- Zn4Cu3 (space group I4/mmm), +3% uniaxial strain along [110]: hybrid DFT (HSE06) computed band gap 0.00 eV
- NaHCl2 (space group Pnnm), uniaxial [010] strain of +4.5%: DD-PBE0 computed band gap 8.76 eV
- TlSO2Br (space group Pmmn): hybrid DFT (HSE06) computed band gap 2.65 eV
- BaAg2GaSe4 (space group I-42m): hybrid DFT (HSE06) computed band gap 0.00 eV
- Sr2Ni2Ir (space group Immm): DFT (r2SCAN) computed band gap 0.00 eV
- CaAl2ThO6 (space group Pmn21): hybrid DFT (HSE06) computed band gap 6.86 eV
- manganese disulphide (MnS2) (space group P21/c): DFT (r2SCAN) computed band gap 0.86 eV [observed: MnS2 (Pa-3): band gap = 2.0 eV (approximate value quoted from Zhou et al.)]
- bromine(I) chloride (BrCl) (space group Cmcm), +1% (100) biaxial strain, out-of-plane dimension fixed: TASK computed band gap 2.50 eV
- ordered Cs0.5Rb0.5CaP (space group P4mm): DFT (PBEsol) computed band gap 1.54 eV
- VMo2O6 (space group P42/mnm): hybrid DFT (HSE06) computed band gap 0.32 eV
- diaspore (AlO(OH)) (space group Pnma): HSE06+D3 computed band gap 7.99 eV
- Ti3Pt (space group Pm-3n), at a pressure of 1.5 GPa: DFT (PBEsol) computed band gap 0.00 eV [observed: Ti3Pt (Pm-3n) at ambient pressure: band gap = 0 eV (a metal, no gap)]
- Sr2SF2 (space group I4/mmm): hybrid DFT (HSE06) computed band gap 4.71 eV
- BeAs2 (space group I4122): hybrid DFT (HSE06) computed band gap 1.51 eV
- aluminium nitride (AlN): hybrid DFT (HSE06) computed band gap 5.62 eV [observed: band gap = 6.2 eV (wurtzite, 300 K, direct)]
- Ba2TiSe4 (space group I4/mmm): hybrid DFT (HSE06) computed band gap 0.16 eV
- Cl3F (space group Cmc21): hybrid DFT (HSE06) computed band gap 3.79 eV
- Ta3ZrW2 (space group P4/mmm), +2% uniaxial strain along [001]: DFT (LDA) computed band gap 0.00 eV
- ordered BiBr2.5Cl0.5 (space group Pm): r2SCAN+rVV10 computed band gap 1.79 eV
- Ga2SeS2 (space group Imm2): BLYP computed band gap 0.64 eV
- CrMoPt4 (space group P4/mmm): DFT (PBEsol) computed band gap 0.00 eV
- dibarium stannate (Ba2SnO4) (space group Pbam): DD-PBE0 computed band gap 4.29 eV
- Pb2SeTe (space group R-3m), -1.5% biaxial strain in the (0001) plane: AK13 computed band gap 1.29 eV [observed: unstrained PbSe0.5Te0.5 (alloy, Fm-3m): band gap = 0.3 eV (300 K, optical gap)]
- elpasolite Cs2KCuF6, -2.4% (111) biaxial strain, out-of-plane dimension fixed: hybrid DFT (HSE06) computed band gap 4.20 eV
- PbMgSe2 (space group C2/m): M06-2X computed band gap 3.52 eV
- 2H-MoTe2 (space group P63/mmc): evGW0 computed band gap 1.08 eV [observed: band gap = 0.88 eV (2H, 300 K, infrared measurement at ambient conditions)]
- cubic antiperovskite Ba3SnO, under biaxial strain of -1.5% in the (001) plane: BLYP computed band gap 0.00 eV
- Cs2KRh(CN)6 (space group P21/c): DFT (r2SCAN) computed band gap 5.83 eV
- TlGaF6 (space group R-3): DFT (PBEsol) computed band gap 2.83 eV
- Al5As3Se3 (space group Cm): an optimally tuned hybrid with spin-orbit coupling computed band gap 2.35 eV
- ZnBeSe2 (space group P-4m2): hybrid DFT (HSE06) computed band gap 3.51 eV
- MoIr2Zn (space group Cmmm): LAK computed band gap 0.00 eV